At the r²SCAN level, Pt5AgSi (P4/mmm) shows an average atomic basin volume of platinum from Bader analysis of 17.7 Å3, an average atomic basin volume of silver from Bader analysis of 13.8 Å3 and an average atomic basin volume of silicon from Bader analysis of 7.0 Å3.
According to r²SCAN+rVV10, hexagonal NbN(10-10) grown on rhombohedral In6WO12(11-20) (remark: this method failed a lab check: work of separation) has an ideal work of separation of 1.00 J/m2.
At the GGA-PBEsol level, RaAg2SiS4 (I222, no. 23) shows a computed band-gap energy of 0.90 eV.
Experimentally, SrLuCuS3 (Cmcm) has a volume of 21.15 Å³/atom (298 K, diffraction). At the r²SCAN level, SrLuCuS3 (Cmcm, no. 63) shows a volume of 21.1 Å^3/atom.
According to r²SCAN, YMg2Au (Cmcm, no. 63) has a C_abs/V of a small sphere in water (400–700 nm) of 23 μm²/μm³ and a C_abs/V of a small sphere in water (700–1350 nm) of 4.8 μm²/μm³.
At the r²SCAN level, the (001) surface of KPrF4 (Pnma) (ending in K over F) shows a γ_surf of 0.43 J/m2.
According to r²SCAN+rVV10, Na2Bi2PaSe6 (C2/m, no. 12) has an electron effective mass of 1.10 m₀.
At the PBEsol with spin–orbit coupling level, Sc3Ir2PdSn3 (P-62m, no. 189) shows a phonon energy at which the cumulative resistivity at 77 K reaches 50% of its total of 8.7 meV.
At the r²SCAN level, LaY7O12 (I212121, no. 24) (remark: signs depend on the cell's orientation) shows a piezoelectric stress coefficient e14 of 0.07 C/m², a piezoelectric stress coefficient e25 of 0.06 C/m² and a piezoelectric stress coefficient e36 of 0.05 C/m².
According to PET-OMat-S (machine-learned potential), MgSn3Se4 (Cmmm, no. 65) has a min. optical phonon freq. at Γ (imag. as negative) of 29.13 cm⁻¹.
At the r²SCAN level, Ca8MgZn2 (C2/m) shows a ρ_calc of 2.07 g/cm^3.
According to r²SCAN+rVV10, Ni(111) on MoO3(100) (molybdite structure) has a separation between the metal and substrate slabs of 1.70 angstrom.